Computed values

AlSc₄Y₂N₇ (R3̄m, no. 166), neutral Y vacancy, 42-atom cell; DFT-r2SCAN; calculated maximum bandgap in the neighbourhood of the Fermi energy: 0.825 eV; calculated gap between the highest occupied and lowest unoccupied levels: 0.000 eV
BiVO4 (Pnna), W substituting for V, 1 in 8; DFT-HSE06; calculated maximum bandgap in the neighbourhood of the Fermi energy: 1.872 eV; calculated gap between the highest occupied and lowest unoccupied levels: 0.576 eV; total spin moment per cell: 1 μB; largest on-site spin moment: 0.453 μB
SiC2N4 (Pn-3m); GW (G0W0 from r2SCAN) (remark: doubtful: the step to a band edge, which was taken from another method's bands, may not hold here); calculated maximum bandgap in the neighbourhood of the Fermi energy: 6.152 eV; calculated gap between the highest occupied and lowest unoccupied levels: 6.152 eV
Ti₂MgCaO₆ (R3, no. 146), neutral Ca vacancy, 40-atom cell; DD-RSH-CAM (remark: doubtful); calculated maximum bandgap in the neighbourhood of the Fermi energy: 3.054 eV
orthorhombic LaScO3 (Pnma), P substituting for O (5-fold site), 8.33% P; DFT-HSE06; calculated maximum bandgap in the neighbourhood of the Fermi energy: 1.934 eV; calculated gap between the highest occupied and lowest unoccupied levels: 1.170 eV; total spin moment per cell: 1 μB; largest on-site spin moment: 0.476 μB; vs expt.: undoped LaScO3 (Pnma): band gap = 6.0 eV (onset of optical conductivity)
CdZnGeO4 (Cm), N substituting for O (site 4 of 8), 4.17% N; PBEsol0; calculated maximum bandgap in the neighbourhood of the Fermi energy: 2.628 eV; calculated gap between the highest occupied and lowest unoccupied levels: 2.628 eV; total spin moment per cell: 1 μB; largest on-site spin moment: 0.628 μB
Zn₄BeS₅ (I4̄m2, no. 119), In replacing Zn (site 2 of 2), 1 in 20; HISS; calculated maximum bandgap in the neighbourhood of the Fermi energy: 2.834 eV; calculated gap between the highest occupied and lowest unoccupied levels: 0.830 eV; total spin moment per cell: 1 μB; largest on-site spin moment: 0.263 μB
Ga₂In₂Se₅Te (P1, no. 1); HSE06+D3(BJ); calculated maximum bandgap in the neighbourhood of the Fermi energy: 0.908 eV; calculated gap between the highest occupied and lowest unoccupied levels: 0.908 eV